Computed values

| Formula | Space group | Case | Method | Calculated electronic band gap [eV] | experiment |
|---|---|---|---|---|---|
| V2Sr4O9 | P-3c1 | - | HSE | 3.51 | - |
| SnMnS4 | P2/m | +4.5% shear, axes [010] and [001] | PBEsol+DMFT | 0.23 | - |
| Pd6ZrSc | P4/mmm | - | GGA-PBEsol | 0.00 | - |
| ZnCdMgTe3 | Imm2 | - | HSE | 2.13 | - |
| Ni3PtBa2 | R-3m | [0001] axis strained uniaxially by +1% | GGA-PBEsol | 0.00 | - |
| Ga4SrS7 | C2/c | - | HSE | 2.91 | - |
| RbLiCuAs | P21/m | - | HSE | 1.33 | - |
| La2SbS5 | Pbam | - | HSE | 0.00 | - |
| NaAgZrSe3 | P21/m | - | HSE | 1.11 | - |
| MoVNb2 | Fm-3m | - | HSE | 0.00 | - |
| Au2Pd6V | C2/m | +4.5% shear, axes [001] and [010] | r²SCAN | 0.00 | - |
| scandium thiophosphate (ScPS4) | P-1 | under biaxial strain of -2.25% in the (001) plane | GLLB-SC | 3.20 | - |
| BiAg3Te3 | R-3 | - | HSE | 1.27 | - |
| FeAu12In3 | P4/mmm | - | HSE | 0.00 | - |
| Rb3PdF6 | P21/c | - | HSE | 2.99 | - |
| BaSrGa4O8 | F-43m | - | LMBJ | 4.07 | - |
| Ge4SeTe3 | Pm | [100] axis strained uniaxially by +0.8% | rev-vdW-DF2 | 0.29 | - |
| Co2MoSi | P4/mmm | - | HSE | 0.00 | - |
| NbV2Ge6 | C222 | -0.75% biaxial strain in the (010) plane | OFR2 | 0.00 | - |
| K2AuP | Cmcm | - | GGA-PBEsol | 0.83 | - |
| Ba2ZnCl6 | P21/c | - | HSE | 6.07 | - |
| VTi2Ge6 | C222 | - | r2SCAN+SOC | 0.00 | - |
| MnAl5 | P-62m | +0.5% biaxial strain in the (0001) plane | MN12-SX | 0.00 | - |
| C18H24CuN2O12 | P-1 | - | HSE | 3.09 | - |
| Ra2AsI | R-3m | - | HSE | 1.86 | - |
| ZnSr3O4 | Cmmm | - | LDA | 2.01 | - |
| CdTeAt | C2/m | - | HSE | 1.53 | - |
| AlGa2BAs4 | P3m1 | cell parameters taken from Ga2AlBP4 | HSE | 0.85 | - |
| LiAsSe2 | Cc | - | GW (G₀W₀@r2SCAN) | 1.48 | band gap = 1.06 eV (powder) |
| CaV3O8 | P21/m | - | r2SCANh | 0.63 | - |
| Sn19Zn4Sr3Ba | R3m | - | HSE | 0.38 | - |
| nevskite (bismuth monoselenide) | - | - | HSE | 0.00 | - |